{"compound": "C8H4N2S2", "space_group": "P21/c", "system": "at 4 GPa", "method": "r2SCAN+D3(BJ)", "theoretical smallest valence-to-conduction band gap at the same k-point [eV]": 2.861}
{"compound": "β-InSe", "space_group": "P63/mmc", "system": "at 2 GPa", "method": "B1WC", "theoretical smallest valence-to-conduction band gap at the same k-point [eV]": 1.241, "experiment": "InSe (P63/mmc) at ambient pressure: band gap 1.28 eV"}
{"compound": "In2ZnHfN4", "space_group": "Pm", "method": "HSE06", "theoretical smallest valence-to-conduction band gap at the same k-point [eV]": 1.640, "hole eff. mass (directional harmonic avg.) [m_0]": 0.497}
{"compound": "chalcopyrite MgSiAs2", "system": "(100) in-plane biaxial strain of +1.6%", "method": "HSE06", "theoretical smallest valence-to-conduction band gap at the same k-point [eV]": 1.937, "experiment": "unstrained MgSiAs2 (I-42d): band gap 1.83 eV"}
{"compound": "NaInHfF6", "space_group": "P312", "method": "DD-r2SCANH", "theoretical smallest valence-to-conduction band gap at the same k-point [eV]": 7.104}
{"compound": "Be2Sn2P3Sb", "space_group": "C2", "method": "HSE06", "theoretical smallest valence-to-conduction band gap at the same k-point [eV]": 1.126}
{"compound": "Ag2ZnSiS4", "space_group": "Pc", "system": "-1% uniaxial strain along [001]", "method": "v2-sregTM", "theoretical smallest valence-to-conduction band gap at the same k-point [eV]": 2.071, "experiment": "unstrained Ag2ZnSiS4 (monoclinic, Pc): band gap 3.28 eV (direct)"}
{"compound": "ordered Cd0.75Hg0.25S0.5Se0.5(11-20) slab", "space_group": "R3m", "system": "6.3-Å-thick slab", "method": "HSE12", "theoretical smallest valence-to-conduction band gap at the same k-point [eV]": 2.516}
{"compound": "corundum-type In2S3", "method": "DD-RSH-CAM", "theoretical smallest valence-to-conduction band gap at the same k-point [eV]": 1.686, "experiment": "In2S3 (β, tetragonal, spinel type, I41/amd): smallest direct gap 2.03 eV"}
{"compound": "ordered In0.25Ga0.25Al0.5N", "space_group": "I-42m", "system": "(001) in-plane biaxial strain of -2.4%", "method": "GW (G0W0@r2SCAN)", "theoretical smallest valence-to-conduction band gap at the same k-point [eV]": 3.391}
{"compound": "ordered Sn0.75Si0.25SSe", "space_group": "P2/m", "method": "HSE06+D3(BJ)", "theoretical smallest valence-to-conduction band gap at the same k-point [eV]": 1.705}
{"compound": "C6H11NO2", "space_group": "Pna2_1", "system": "4 GPa", "method": "M06-SX", "theoretical smallest valence-to-conduction band gap at the same k-point [eV]": 6.858}
{"compound": "KCaSbCl6", "space_group": "P312", "method": "r2SCAN", "theoretical smallest valence-to-conduction band gap at the same k-point [eV]": 3.857}
{"compound": "PbHg5S4Se2", "space_group": "P3m1", "system": "fixed PbCd5S4Se2 cell", "method": "PBE0", "remark": "doubtful", "theoretical smallest valence-to-conduction band gap at the same k-point [eV]": 1.054}
{"compound": "BaLaCuSe3", "space_group": "Cmcm", "method": "r2SCAN+D3(BJ)", "theoretical smallest valence-to-conduction band gap at the same k-point [eV]": 1.660}
{"compound": "ordered In0.6Al0.4Sb0.4As0.6", "space_group": "R3m", "method": "HSE06", "theoretical smallest valence-to-conduction band gap at the same k-point [eV]": 0.183}
{"compound": "PbHg3SSe3", "space_group": "P3m1", "system": "-1.5% biaxial strain in the (0001) plane", "method": "PBE0", "remark": "doubtful", "theoretical smallest valence-to-conduction band gap at the same k-point [eV]": 1.327}
{"compound": "Sr2AlO3H", "space_group": "I4mm", "system": "at 3 GPa", "method": "HSE06", "theoretical smallest valence-to-conduction band gap at the same k-point [eV]": 6.019}
{"compound": "Ca5MgTe5S", "space_group": "Cm", "system": "(100) in-plane biaxial strain of -0.75%", "method": "HSE06", "theoretical smallest valence-to-conduction band gap at the same k-point [eV]": 2.909, "hole eff. mass (directional harmonic avg.) [m_0]": 0.400, "E_strained − E_unstrained [meV atom⁻¹]": 0.882, "avg. in-plane stress (+ = tension) [GPa]": -0.594}
{"compound": "kesterite Cu2CdGeSe4", "space_group": "I-4", "method": "HSE06", "theoretical smallest valence-to-conduction band gap at the same k-point [eV]": 1.024, "experiment": "Cu2CdGeSe4 (α, stannite type, I-42m): band gap 1.2 eV"}
{"compound": "rocksalt PbSe", "space_group": "Fm-3m", "system": "2 GPa", "method": "rVV10", "theoretical smallest valence-to-conduction band gap at the same k-point [eV]": 0.266, "experiment": "PbSe (rocksalt, Fm-3m) at ambient pressure: smallest direct gap 0.29 eV (300 K)"}
{"compound": "Li2SiS3", "space_group": "Cc", "method": "evGW0@r2SCAN", "theoretical smallest valence-to-conduction band gap at the same k-point [eV]": 5.230}
{"compound": "C24H10F24N10Rh2", "space_group": "P-1", "method": "HISS", "theoretical smallest valence-to-conduction band gap at the same k-point [eV]": 5.260}
{"compound": "BiInS2", "space_group": "R3m", "method": "HSE06", "theoretical smallest valence-to-conduction band gap at the same k-point [eV]": 0.570}